Computed values

LaRu2As2 (I4/mmm); r²SCAN; states at the Fermi level per eV per atom of its element (La 5d) 0.57; states at the Fermi level per eV per atom of its element (La 4f) 0.12; states at the Fermi level per eV per atom of its element (Ru 4d) 0.48; states at the Fermi level per eV per atom of its element (As 4s) 0.044; states at the Fermi level per eV per atom of its element (As 4p) 0.21
lithium nickel phosphide (LiNi₂P₂) (I4/mmm); r²SCAN; electron phonon coupling lambda 0.38; three lowest branches share of lambda 44 %; superconducting temperature 0.22 K; superconducting temperature anisotropic 0.32 K; superconducting temperature by McMillan's formula 0.26 K; superconducting temperature by Allen and Dynes formula 0.26 K
barium manganese titanium oxide (Ba₃MnTi₂O₈) (P3̄m1); r²SCAN+U; volume 16 Å³/atom
strontium thorium uranium nitride (Sr₃Th₃UN₈) (R3̄m); r²SCAN shifted to the HSE06 gap; refractive index at 589 nm (across c) 2.78; refractive index at 589 nm (along c) 2.45
silver indium fluoride (Ag₃InF₈) (P1); r²SCAN; Neel temperature 46 K; mean field temperature 83 K; Curie Weiss temperature 13 K; magnon bandwidth 64 meV; fastest magnon speed 7.0 km/s; slowest magnon speed 2.4 km/s
scandium indium selenide (Sc₂InSe₄) (Cmcm); r²SCAN; shear modulus 29.2 GPa; Young's modulus 75.0 GPa; Poisson ratio 0.29; density 5.19 g/cm³; hydrostatic bulk modulus 58.3 GPa; universal anisotropy index 0.87
magnesium nickel oxide (Mg₅Ni₃O₈) (R3̄m); r²SCAN+U; shear modulus 125 GPa; Young's modulus 306 GPa; Poisson ratio 0.22; density 4.79 g/cm³; hydrostatic bulk modulus 183 GPa; universal anisotropy index 0.01
TeO₂/phosphorene vdW heterojunction; r²SCAN+rVV10; binding energy 16.71 meV/Å²; spacing 3.14 Å; interface dipole -0.079 eV
gallium nitride (GaN), Si–Ca defect pair (Si_Ga–Ca_Ga); HSE; transition level above valence band (+1/0) 0.21 eV; transition level below conduction band (+1/0) 2.99 eV
C₁₄H₁₉N₂O₂ (Cc); HSE; sizes of the largest moments within atomic spheres (O) 0.25 μB; sizes of the largest moments within atomic spheres (N) 0.25 μB
Y₄P₂Se (R3̄m); r²SCAN+rVV10; states at the Fermi level 0.38 per eV per atom
francium zinc selenide (Fr₂ZnSe₂) (Ibam); r²SCAN+rVV10; volume 36 Å³/atom
vanadium oxide (VO₂) (Pca2₁); r²SCAN+U; calculated band gap 0.6 eV [observed: VO2 (phase not stated): band gap 0.6 eV (approximate value)]
Ca-Mg compound CaMg₂ (P6₃/mmc); r²SCAN; volume 28 Å³/atom [observed: volume 28.62 Å³/atom (diffraction)]
manganese cobalt boride (Mn₂CoB₂) (P4/mbm); r²SCAN; bulk modulus 222 GPa
rubidium sodium gold selenide (RbNaAu₂Se₂) (Amm2); r²SCAN+rVV10; energy above hull 50 meV/atom; cohesive energy 3.21 eV/atom; density 6.38 g/cm³; formation energy with spin-orbit coupling -0.694 eV/atom